Calculations on triclinic MgVP2O7 (P-1) with r2SCAN+U yield an energy above hull of 47 meV/atom and a density of 3.41 g/cm³.

With r2SCAN+D3(BJ), we obtain for orthorhombic PH2F3 (Cmcm) (at 1.5 gigapascals) (remark: doubtful: it relaxed to a cell whose proportions differ from the given one's by over 8%) a calculated band gap of 7.32 eV.

With DFT-r2SCAN, we obtain for orthorhombic Sr2Au3Sb (Fmmm) a states at the Fermi level of 0.33 per eV per atom.

With DFT-r2SCAN, we obtain for orthorhombic BaPt2Ga (Pmmn) a bulk modulus of 68 GPa.

With r2SCAN+U, we obtain for CsCaNpCl6 (P-31c) a volume of 38.1 Å³ per atom.

Calculations on triclinic Cd2(BO3)(OH)·H2O (P1) with r2SCAN shifted to the HSE06 gap yield an onset of direct absorption at 1 per μm of 4.29 eV, a calculated onset above band gap of 0.72 eV, an onset of direct absorption at 10 per μm of 5.64 eV, a direct absorption at 589 nm of 0.00 per μm and an efficiency of an ideal solar cell 0.5 μm thick by direct absorption of 0.0 %.

Calculations on cubic ZnO2 (+3% (001) biaxial strain, out-of-plane dimension fixed) with HSE06+BSE yield a binding energy of the lowest direct exciton of 0.926 eV, an energy of the lowest bright exciton of 3.417 eV and a refractive index at 589 nm with excitons of 1.928.

With DFT-r2SCAN, we obtain for rhombohedral YScAu4Ga2 (R-3m) (remark: metallic, and in good metals electrons carry most of the heat) a bulk over shear modulus of 8.36, a longitudinal sound speed of 3.22 km/s, a transverse sound speed of 1.04 km/s, a mean sound speed of 1.18 km/s, a Debye temperature of 132 K and a minimum lattice thermal conductivity of 0.42 W/(m K).

Calculations on rhombohedral In2SiS (R-3m) with HSE03 yield a density of states within about 0.2 eV of the Fermi level of 0.353 states/eV per atom and a mean Fermi velocity of 8.988 10⁵ m/s.

Calculations on Zr-site W in tetragonal HfZrNi2Ge4 (P4mm) (1 in every 4 substituted) with DFT-PBEsol yield a density of states within about 0.4 eV of the Fermi level of 0.615 states/eV per atom.

Calculations on the (0001) surface of CuRhTe2 (P-3m1) with DFT-r2SCAN yield a surface energy of 0.41 J/m².

With DFT-r2SCAN, we obtain for BaAg6Zn2 (P4/mmm) an interband ε2 (0.5 eV) of 69, an interband ε2 (0.75 eV) of 65, an interband ε2 (1 eV) of 43, an interband ε2 (1.25 eV) of 28, an interband ε2 (1.5 eV) of 24 and an interband ε2 (2 eV) of 8.8.

As measured, unstrained VPt3 (I4/mmm) has a saturation moment per atom of 0.025 μB (4.2 K, high-field magnetization to 150 kOe). Calculations on D022 VPt3 (I4/mmm) (ε = -3% along [001], all other strain components zero) with DFT-r2SCAN yield a magnetic moment of 0.25 μB per atom.

With DFT-r2SCAN, we obtain for Ti in an interstitial position in amorphous Zr–O (33.3 at.% Zr and 66.7 at.% O) (average over sites) (remark: the same calculation in HSE06 failed its lab check; a learned potential made the glass) a transition level above valence band (+4/+3) of 2.28 eV, a transition level above valence band (+3/+2) of 2.98 eV, a transition level above valence band (+2/+1) of 3.45 eV, a transition level above valence band (+1/0) of 3.65 eV and a transition level above valence band (+2/0) of 3.55 eV.

Calculations on the (100) facet of tetragonal Ba2MgIn7 (P-4m2) (outermost layer BaIn4, subsurface BaMgIn3) with DFT-r2SCAN yield a work function of 3.72 eV.

Calculations on triclinic Pd14Te (P-1) with DFT-r2SCAN yield a states at the Fermi level of 1.15 per eV per atom.

Calculations on orthorhombic Sr5Bi2Sb2 (Cmce) with r2SCAN+rVV10 yield an electrons per atom (filled shells, Bi 6s) of 1.8, a band centre from the valence band top (filled shells, Bi 6s) of -9.92 eV, an electrons per atom (filled shells, Bi 6p) of 4.9, a band centre from the valence band top (filled shells, Bi 6p) of -1.32 eV, an electrons per atom (filled shells, Sb 5s) of 1.8 and a band centre from the valence band top (filled shells, Sb 5s) of -9.35 eV.

With DFT-r2SCAN, we obtain for SrPtSnSi2 (I4mm) a calculated band gap with spin-orbit coupling of 0.00 eV.

With r2SCAN+U+rVV10, we obtain for monoclinic V2OF7 (Cm) a density of 2.95 g/cm³.

Calculations on the (211) facet of cubic Sr3Ir4In4 (I-43m) (outermost layer In, subsurface SrIrIn) with DFT-r2SCAN yield a work function of 3.54 eV.

Calculations on Bi2O2Se (I4/mmm) (+3.6% shear strain between [100] and [001]) with DFT (LDA) yield a calculated band gap of 0.35 eV.

With PBEsol+DMFT at 600 K with a fixed double counting, we obtain for Fe3Ag (Pm-3m) a magnetic ions' share of the states at the poorer edge of the gap by DMFT, taken as 0 if there is no gap or a wide band sets it of 0.00 % and a mean lasting moment of the Fe atoms by DMFT of 2.30 μB.

Calculations on dicalcium aluminate (110) on top of arsenic telluride (100) with r2SCAN+rVV10 yield a work of separation of 0.32 J/m², a shortest distance across of 2.75 Å and an interface dipole of 0.11 eV.

Calculations on monoclinic Sr2AlGeP (P21/m) with r2SCAN+rVV10 yield a volume of 28.4 Å³ per atom.